Computed values

Formula; Space group; System; Functional; Remark; Result; experimental value
Ga3SeS2; C2/m; sheet, 2 layers; SevenNet-l3i5+D3(BJ) (machine-learned potential); -; cleavage energy 0.3 J m⁻²; -
trigonal In₃AsSb₂; P3m1, No. 156; -; PET-OMAD-S (machine-learned potential); -; ΔHf -0.1 eV atom⁻¹; -
rhombohedral SrHgO₂; R3̄m, No. 166; -; SevenNet-l3i5 (machine-learned potential); -; average volume per atom 21 Å³ per atom; SrHgO2 (P3221): volume 20.14 Å³/atom (diffraction)
tetragonal NbCo₂Al; P4/mmm, No. 123; -; DFT (r2SCAN); -; lowest q = 0 optical phonon frequency ν_opt (minus sign if imaginary) 167.2 cm^-1; -
defect chalcopyrite HgAl₂Se₄; -; -; vdW-DF-cx; -; magnetic moment per atom 0.0 Bohr magnetons per atom; -
monoclinic ZrSnSe₄; P2/m, No. 10; nanosheet, 2L; DFT (r2SCAN); -; E_vac − EF 6.1 eV; -
rhombohedral Li₂GeMoO₆; R3, No. 146; -; DFT (r2SCAN); -; "calculated density 4.53 g/cm^3; energy above the lowest-energy combination of other phases 106 meV atom⁻¹; atomisation energy per atom 5.04 eV atom⁻¹"; -
Ni2Cu; I4/mmm; -; DFT (PBE); -; theoretical electronic band gap 0.0 eV; -
cubic Li₂PtAl; F4̄3m, No. 216; -; optB88-vdW; without LO-TO splitting; highest-frequency Γ mode without LO–TO splitting 440 cm^-1; -
orthorhombic RuCl₂F₂; Cmmm, No. 65; -; r²SCAN+rVV10; -; "calculated density 4.01 g/cm^3; energy above the lowest-energy combination of other phases -43 meV atom⁻¹; atomisation energy per atom 3.63 eV atom⁻¹"; -
Li2CaSiO4; Pc; -; DFT (PBEsol); -; ΔHf -2.7 eV atom⁻¹; -
rhombohedral CrVO₃; R3c, No. 161; -; DFT (PBE); -; "calculated density 4.97 g/cm^3; atomisation energy per atom 5.82 eV atom⁻¹"; -
rhombohedral B₂PSb; R3m, No. 160; ε_[0001] = +3%, uniaxial; DFT (PBEsol); -; average volume per atom 15 Å³ per atom; -
Fe9Co17Si6; Fm-3m; -; DFT (r2SCAN); -; "site magnetic moment (max.) 3.18 μ_B; μ0M 1.75 T; abs((N_↑ − N_↓)/(N_↑ + N_↓)) at EF 60 %; E(lowest non-FM order) − E(FM) 24 meV per magnetic atom"; -
tetragonal K₂MnSbCl; P4/nmm, No. 129; -; r²SCAN+rVV10; -; average electron effective mass 0.63 m₀; -
hexagonal La₃Y₂C; P6₃/mmc, No. 194; -; DFT (PBEsol); -; "electron-phonon-coupling-weighted log-average phonon energy 6.7 meV; defect-free London length λL 86 nm; clean-limit coherence length 82 nm; relative width of the superconducting gap distribution on the Fermi surface 97 %; λ × mean-squared phonon energy 73 meV²"; -
tetragonal Ti₂Ru₄ZnAl; P4/mmm, No. 123; -; DFT (r2SCAN); -; "calculated density 8.87 g/cm^3; atomisation energy per atom 5.55 eV atom⁻¹; density of states at the Fermi energy 1.07 per eV per atom"; -
hexagonal ordered Ta₀.₅Nb₀.₅C; P6̄m2, No. 187; -; DFT (PBEsol); -; "mean density of states in a window of roughly ±0.2 eV centred on EF 0.454 states/eV per atom; average vF 5.968 10⁵ m/s; directionally averaged bare plasma frequency 6.376 eV; in-plane Drude plasma frequency 5.593 eV; intraband plasma energy for polarisation parallel to the c axis 7.705 eV; directionally averaged resistivity–mean free path product 8.466 10⁻¹⁶ Ω m²"; -
monoclinic Ba₄ZnRuO₈; C2/m, No. 12; -; DFT (r2SCAN); -; "calculated density 6.44 g/cm^3; atomisation energy per atom 5.04 eV atom⁻¹; density of states at the Fermi energy 0.38 per eV per atom"; -
4H-SiC co-doped with Ga (10^19.5 cm⁻³) and Ge (10^20 cm⁻³) and grown at 2200 °C with an anion share of 1; -; -; VASP (PBEsol with hybrid band edges); -; "log₁₀ of the free-hole density nh in cm⁻³ 15.97; dopant chemical potential relative to saturation 0.0253 eV"; -
rhombohedral KTh₂ZrAs₄; R3̄m, No. 166; -; DFT (r2SCAN); -; magnetic moment per atom 0.0 Bohr magnetons per atom; -
Pb2BrCl3; Pmc21; -; DD-r²SCANH with spin-orbit coupling; -; theoretical electronic band gap 4.5 eV; -
rhombohedral ScInO₃; R3c, No. 161; -; DFT (r2SCAN); -; "calculated density 5.64 g/cm^3; energy above the lowest-energy combination of other phases 48 meV atom⁻¹; atomisation energy per atom 5.80 eV atom⁻¹"; -
L12 ZrPt₃; -; compare: structure; LDA against the same structure; -; total energy in the local density approximation minus that of the lower structure in the attempt's report 11 meV atom⁻¹; -